## Gd$_{3}$ScO (Pm-3m, no. 221)
DFT-HSE06 results
remark: not the ground state; without LO-TO splitting
top zone-centre optical mode: 254 cm⁻¹

## SrIr$_{2}$ (Fd-3m, no. 227)
DFT-r2SCAN results
remark: without LO-TO splitting
top zone-centre optical mode: 188 cm⁻¹

## ZnO (P6$_{3}$mc, no. 186), +0.5% biaxial strain in the (11-20) plane
DFT-r2SCAN results
remark: without LO-TO splitting
top zone-centre optical mode: 561 cm⁻¹

## H (Pa-3), at 2 GPa
rVV10 results
remark: without LO-TO splitting
top zone-centre optical mode: 4357 cm⁻¹
experimental value: H2 (P63/mmc) at ambient pressure: highest zone-centre phonon 4150 cm⁻¹ (coherent Raman spectroscopy of the Q1(0) vibron)